Calculated properties

cubic Zn3BeTe4 (P-43m); HSEsol; calculated bandgap energy: 2.7 eV
tetragonal NaBaAgTiS4 (I-4); GGA-PBEsol; calculated bandgap energy: 0.9 eV
tetragonal CsAgC2 (P4_2/mmc); GGA-PBEsol; calculated bandgap energy: 2.3 eV
GeS2 (I-43m); HSE; calculated bandgap energy: 3.7 eV; vs measured: GeS2 (amorphous): optical gap = 3.2 eV (298 K, approximate)
fluorite-type PtGa2; r²SCAN; calculated bandgap energy: 0.0 eV; vs measured: band gap = 0 eV (CaF2 type, a metal, no gap)
NdP5 (P21/m); HSE (remark: doubtful: the result may owe much to the strain of another method's geometry); calculated bandgap energy: 0.0 eV
cubic Bi5Se8 (F-43m); HISS; calculated bandgap energy: 0.0 eV
monoclinic CoInO4 (P2_1/c); HISS (remark: doubtful); calculated bandgap energy: 1.4 eV
GaAl2P3 (Imm2), at 8 GPa; PBE0; calculated bandgap energy: 2.8 eV
orthorhombic DyCu2Al5 (Immm); r²SCAN (remark: 4f levels left out); calculated bandgap energy: 0.0 eV
orthorhombic AgMnO2 (Cmcm); HSE; calculated bandgap energy: 2.2 eV; vs measured: AgMnO2 (C2/m): band gap = 1.43 eV (powder, indirect optical transition)
cubic CeRuGe3 (Pm-3n); r²SCAN; calculated bandgap energy: 0.0 eV